{"formula": "NaMgSb", "sg": "F-43m", "xc": "r2SCAN+rVV10", "density [g/cm³]": 3.40, "energy above competing phases [meV/atom]": 69, "cohesive energy [eV/atom]": 2.49}
{"formula": "V2NiSb2", "sg": "P-6m2", "xc": "r2SCAN+rVV10", "volume [Å³ per atom]": 17.6}
{"formula": "TaCo3", "sg": "R-3m", "case": "at 5 GPa", "xc": "PET-OMAD-S (machine-learned potential)", "volume [Å³ per atom]": 11.3, "observed": "TaCo3 (R-3m) at ambient pressure: volume 12.21 Å³/atom (diffraction)"}
{"formula": "ReB2", "sg": "R-3m", "xc": "r²SCAN", "volume [Å³ per atom]": 9.1, "observed": "ReB2 (P63/mmc): volume 9.08 Å³/atom (diffraction)"}